formula & symmetry & system & functional & remark & result & measured \\
\hline
C12H10N2NiO4 & C2/c & - & r²SCAN+rVV10 & - & hole eff. mass (a direction) 8.7 m0; hole effective mass along [010] 16 m0; m$_{h}$* along c 20 m0 & - \\
Ga$_{3}$In$_{14}$Pt$_{2}$O$_{8}$F$_{15}$ & R-3, no. 148 & - & r²SCAN+SOC & - & valence-band spin splitting 0.00 meV; spin-splitting coefficient α$_{VB}$ 0.00 eV Å; conduction-electron spin splitting 0.00 meV; SOC-induced spin-splitting parameter α (conduction band) 0.00 eV Å & - \\
BiCaLi & P6$_{3}$mc, no. 186 & - & HLE16 & - & conduction-band effective mass 0.23 m0 & - \\
Cd$_{3}$Mg$_{2}$S$_{3}$Se$_{2}$ & R3m, no. 160 & - & HSE & - & formation energy -1.1 eV/atom & - \\
PuB$_{6}$ (plutonium hexaboride) & Pm-3m, no. 221 & (110) facet, terminated by a half layer of PuB$_{2}$, with 2 B beneath & r²SCAN & - & outward displacement of the outermost B atoms relative to the slab centre -0.07 Å; outward displacement of the outermost Pu atoms relative to the slab centre -0.36 Å & - \\
WRu3N4 & P3m1 & - & PET-OMat-S (machine-learned potential) & without LO-TO splitting & highest Γ-point phonon frequency 780 cm⁻¹ & - \\
ZnCo$_{2}$La$_{5}$ & I4/mcm, no. 140 & - & r²SCAN & elastically unstable & ρ 6.75 g cm⁻³ & - \\
wurtzite-derived MoZn$_{3}$N$_{4}$ & - & n-type carriers & r²SCAN+SOC & - & Seebeck coefficient (1e+18 cm⁻³ doping, 600 K) -775 uV/K; Seebeck coefficient (1e+19 cm⁻³ doping, 600 K) -577 uV/K; Seebeck coefficient (1e+20 cm⁻³ doping, 600 K) -379 uV/K; Seebeck coefficient (1e+21 cm⁻³ doping, 600 K) -186 uV/K & - \\
PtSi2 & Fm-3m & - & r²SCAN & - & modulus of rigidity 22.3 GPa; elastic modulus (E) 64.1 GPa; Poisson's ratio 0.44; ρ 8.71 g cm⁻³; bulk modulus of elasticity 169 GPa; elastic anisotropy index Aᵁ 0.44 & - \\
kappa-phase NiMo$_{4}$Zr$_{9}$ & - & - & r²SCAN & - & per-atom electron population of the occupied Zr(4d) states 3.0; normalized first moment of the occupied Zr 4d projected density of states about E$_{F}$ -1.59 eV; per-atom electron population of the occupied Mo(4d) states 5.3; normalized first moment of the occupied Mo 4d projected density of states about E$_{F}$ -2.04 eV; per-atom electron population of the occupied Ni(3d) states 8.8; normalized first moment of the occupied Ni 3d projected density of states about E$_{F}$ -2.55 eV & - \\
La$_{4}$GeBi$_{2}$ & I-42d, no. 122 & - & r²SCAN+rVV10 & - & magnitude of the La spin magnetic moment with spin-orbit coupling 0.15 Bohr magnetons; total spin magnetic moment with spin-orbit coupling 1.63 μB per formula unit & - \\
Hf$_{2}$Te$_{5}$ & P-3m1, no. 164 & - & r²SCAN & - & ρ 7.13 g cm⁻³; energy relative to competing phases 25 meV per atom; cohesive energy per atom 4.27 eV/atom; Fermi-level density of states 0.08 per eV per atom & - \\
RuHCl6 & C2/m & - & r²SCAN+SOC & - & MAE density 1.41 MJ/m³; magneto-crystalline anisotropy energy E$_{MCA}$ 1.6 meV per magnetic atom & - \\
SnGeSiO$_{6}$ & P312, no. 149 & - & r²SCAN & - & elastic modulus c$_{11}$ 474 GPa; elastic modulus c$_{12}$ 172 GPa; elastic modulus c$_{13}$ 147 GPa; elastic modulus c$_{33}$ 370 GPa; elastic modulus c$_{44}$ 149 GPa; elastic modulus c$_{15}$ -24.0 GPa & - \\
SnTl$_{2}$Sb$_{3}$O$_{12}$ & P312, no. 149 & - & r²SCAN+rVV10 & - & ρ 7.58 g cm⁻³; energy relative to competing phases 44 meV per atom; cohesive energy per atom 4.26 eV/atom; Fermi-level density of states 0.14 per eV per atom & - \\
wolframite-type manganese tungstate & - & - & AM05 & - & Mn spin moment 3.88 Bohr magnetons & ordered moment = 4.42 μB (for Mn) \\
C$_{11}$H$_{12}$ClN & P2$_{1}$, no. 4 & - & r²SCAN+rVV10 & - & average QTAIM atomic volume of C 10.6 Å^3; average QTAIM atomic volume of H 5.7 Å^3; average QTAIM atomic volume of N 13.6 Å^3; average QTAIM atomic volume of Cl 35.5 Å^3 & - \\
Mo$_{2}$WSe$_{2}$Te$_{4}$ & P3m1, no. 156 & (0001)-plane biaxial strain: +2% & rVV10 & - & average volume per atom 26 Å^3/atom & - \\
Al4InGa3N8 & Cm & - & SevenNet-l3i5+D3(BJ) (machine-learned potential) & - & formation energy referenced to the P3m1 phases of AlGaN$_{2}$ and AlInN$_{2}$ 9.047 meV per atom & - \\
FeSi2 & Cmce & - & PBEsol0 & - & average volume per atom 12 Å^3/atom & volume = 12.54 Å³/atom (diffraction) \\
Ce$_{2}$BaSe$_{3}$ & P-3m1, no. 164 & - & r²SCAN+rVV10 & - & average QTAIM atomic volume of Ba 27.7 Å^3; average QTAIM atomic volume of Ce 22.9 Å^3; average QTAIM atomic volume of Se 34.8 Å^3 & - \\
Mo$_{2}$MgBaO$_{8}$ & P-3m1, no. 164 & - & r²SCAN & has imaginary modes & lowest phonon frequency ω$_{min}$ (imaginary shown as negative) -45 cm⁻¹; highest phonon frequency ω$_{max}$ 979 cm⁻¹ & - \\
Ca$_{3}$SbN & Pm-3m, no. 221 & - & HSE & - & magnetization M 0.0 μ_B/atom & - \\
CaLi$_{2}$GeSe$_{4}$ & I-42m, no. 121 & - & GGA-PBEsol & - & average volume per atom 22 Å^3/atom & - \\